Q: What does r2SCAN meta-GGA give for Ca4Au5Si2 [P2/m]?
A: The states at the Fermi level is 0.38 per eV per atom.

Q: What does r2SCAN+rVV10 give for orthorhombic Ba₂In₂Se₅ [#61]?
A: The mean electron effective mass is 0.30 m_e.

Q: What does a hydrogen-like model (on r2SCAN+rVV10's band mass) give for Zr on Nb's site in NbFeSb [F-43m] (remark: a hydrogen-like estimate)?
A: The defect's deepest level, from the nearer band edge is 0.01 eV and the defect's acceptor level, above the valence-band top is 0.01 eV.

Q: What does r2SCAN meta-GGA give for monoclinic NiCu₅ [#8]?
A: The colour CIELAB (L*) is 85, the colour CIELAB (a*) is 1, the colour CIELAB (b*) is 5 and the colour CIELAB (C*) is 5.

Task: estimate the PET-OMat-S (machine-learned potential) result for monoclinic FeBi₂F₈ [#12] (+1.5% biaxial strain in the (001) plane).
Answer: energy relative to the unstrained cell 2.346 meV/atom and mean in-plane stress, positive in tension 1.639 GPa

Q: What does r2SCAN meta-GGA give for U2Co2Sn [P4/mbm]?
A: The interband ε2 (0.5 eV) is 87, the interband ε2 (0.75 eV) is 57, the interband ε2 (1 eV) is 41, the interband ε2 (1.25 eV) is 32, the interband ε2 (1.5 eV) is 32 and the interband ε2 (2 eV) is 27.

Task: estimate the r2SCAN meta-GGA result for X1-Ho₂SiO₅ (at 600 K).
Answer: lattice thermal conductivity within one 100 nm grain (a) 1.3 W/(m K), lattice thermal conductivity within one 100 nm grain (b) 1.6 W/(m K) and lattice thermal conductivity within one 100 nm grain (c) 1.6 W/(m K)

Task: estimate the r2SCAN meta-GGA result for CuAu-type CuInS₂.
Answer: highest phonon frequency 349 cm-1, highest longitudinal phonon frequency at gamma 329 cm-1, mean phonon frequency 190 cm-1, Debye temperature of the mean phonon frequency 364 K, widest phonon gap 73 cm-1 and zero point energy 35.3 meV/atom
In experiments on CuInS2 (I-42d), the Debye temperature is 273 K (calorimetric, low-temperature heat capacity).

Task: estimate the r2SCAN+U result for monoclinic Mn(BF₄)F [#15].
Answer: distance to the next valence band of its spin 1.08 eV

Task: estimate the r2SCAN+rVV10 result for orthorhombic CdGaSnSb₃ [#44].
Answer: bulk modulus 47 GPa

Q: What does r2SCAN meta-GGA give for V3Pd on H-terminated diamond(110)?
A: The interface energy is 1.46 J/m².

Q: What does r2SCAN with spin–orbit coupling give for monoclinic Ac₂MnSnS₆ [#14]?
A: The magnetic anisotropy constant is 0.040 MJ/m³ and the magnetic anisotropy energy is 0.059 meV per magnetic atom.